Formula  Space group  System  Theory  Mean electron mass [m_e]  observed
cubic Na4HI3  Pm-3m  -  PBEsol  0.42  -
wurtzite GeC  P6_3mc  at 3 GPa  WC  0.33  -
trigonal Ta2CdSr3O9  P-3m1  -  r2SCAN  1.00  -
CaF2  Fm-3m  at 20 GPa  RPBE  0.57  -
rhombohedral B6P  R-3m  -  PBEsol  0.37  -
monoclinic Si17N21  C2/m  -  r2SCAN  1.00  -
Tl3ReO5  I4mm  -  r2SCAN  1.64  -
trigonal ordered InSe0.75S0.25  P3m1  -  PBE+D3(BJ)  0.08  -
tetragonal ZnSr2N2  I4/mmm  +0.75% biaxial strain in the (001) plane  RPBE  0.35  -
SnBiSbTe4  -  sheet  LAK  0.13  -
trigonal CaSi2H4I2  P3m1  -  r2SCAN  0.18  -
cubic ordered Cs0.75Li0.25F  Pm-3m  -  optB88-vdW  0.55  -
hexagonal Li3P  P6_3/mmc  +2% biaxial strain in the (11-20) plane, other dimensions held  PBE  0.30  -
orthorhombic ordered Mg0.25Zn0.75O  Pmm2  +1.6% uniaxial strain along [100], other dimensions held  PBE+U  0.25  -
trigonal ZnBeS2  P3m1  -  r2SCAN  0.47  -
zinc-blende ZnS  F-43m  +3% uniaxial strain along [001]  LDA  0.17  unstrained ZnS (F-43m): electron mass 0.2 m_e (infrared cyclotron resonance in pulsed fields)
antifluorite Rb2Se  Fm-3m  -  rSCAN  0.33  -
AlSb  -  -  LDA  0.33  electron mass 0.39 m_e (zincblende)
rhombohedral InSc2Y2N5  R3m  -2.25% uniaxial strain along [0001]  RPBE  0.35  -
cubic AgYCs2Cl6  Fm-3m  -2% biaxial strain in the (001) plane  PBEsol  0.36  -
rhombohedral RbI2Cl  R3m  -  r²SCAN+rVV10  1.00  -
trigonal ZrRbCsF6  P-3m1  +1.5% uniaxial strain along [1-100], other dimensions held  PBE  3.44  -
In2Se3  Cc  -  r²SCAN+rVV10  0.16  In2Se3 (phase not stated): electron mass 0.24 m_e
orthorhombic Mg4H3F5  Imm2  -  PBE  0.66  -